| compound | symmetry | case | method | remark | result | lab value |
|---|---|---|---|---|---|---|
| AlB2-type YB2 | P6/mmm | - | r2SCAN | - | basal-plane ρλ 11.20 10⁻¹⁶ Ω m²; ρ<sub>0λ</sub> along c 14.95 10⁻¹⁶ Ω m² | - |
| V<sub>2</sub>SiB<sub>2</sub> | Cmmm | - | r2SCAN | - | theoretical density 5.26 g/cm3; energy above the convex hull of competing phases 160 meV/atom; cohesive energy (E<sub>coh</sub>) 5.87 eV atom⁻¹; D(E<sub>F</sub>) 0.54 per eV per atom | - |
| RhRu | P3m1 | - | r2SCAN | - | V/N 13.6 Å³ per atom | - |
| Ta<sub>2</sub>MoN<sub>3</sub> | P-6m2 | - | PBEsol | - | mean density of states in a window of roughly ±0.2 eV centred on E<sub>F</sub> 0.385 states/eV per atom; G<sub>VRH</sub> 205.9 GPa; Young's modulus E in the Hill approximation 519.7 GPa; elastic tensor component C<sub>11</sub> 642.4 GPa; elastic tensor component C<sub>12</sub> 188.3 GPa; elastic tensor component C<sub>13</sub> 217.2 GPa | - |
| rock-salt sodium bromide | Fm-3m | at 2 GPa | PBEsol | without LO-TO splitting | ω<sub>max</sub>(Γ) 168 cm-1 | NaBr (Fm-3m): highest zone-centre phonon 135 cm⁻¹ (film, far-infrared transmission) |
| PbThF<sub>6</sub> | Pmma | - | r2SCAN+rVV10 | - | energy change on hydrolysis to give HF 1.04 eV per H₂O | - |
| K<sub>2</sub>BaCu<sub>3</sub>As<sub>3</sub> | R-3c | - | r2SCAN+rVV10 | - | solar absorptance α<sub>s</sub> (flat surface) 58 %; −ε′/ε″ (633 nm) 0.00; optical reflectivity at a wavelength of 633 nm 33 %; visible light transmittance of a film 10 nm thick 67 %; difference in %R between polarizations (λ = 633 nm) 13 points; ω<sub>p</sub>,mid/ω<sub>p</sub>,max (principal values) 1 | - |
| rubidium indium molybdate (RbInMo<sub>2</sub>O<sub>8</sub>) | P-3 | - | r2SCAN | - | magnetic moment per atom 0.00 Bohr magnetons per atom | - |
| K<sub>3</sub>Fe<sub>5</sub>O<sub>10</sub> | Cm | - | r2SCAN+U | - | theoretical density 3.82 g/cm3; energy above the convex hull of competing phases 56 meV/atom | - |
| Ni<sub>3</sub>InN | Pm-3m | - | PBEsol | - | mean density of states in a window of roughly ±0.2 eV centred on E<sub>F</sub> 0.362 states/eV per atom; orientationally averaged unscreened plasma frequency 2.937 eV; ρ<sub>0λ</sub> averaged over transport directions 19.93 10⁻¹⁶ Ω m² | - |
| hafnium monohydride (HfH) | P4<sub>2</sub>/mmc | - | r2SCAN | - | V/N 12.4 Å³ per atom | - |
| dimerized H<sub>2</sub>N–Si(O)(O)–NH–Si–OH surface | - | - | VASP (PBE, initial state) | - | core-level shift (CLS) of O 1s -0.70 eV; Si 2p XPS shift of the right-hand atom 0.50 eV | - |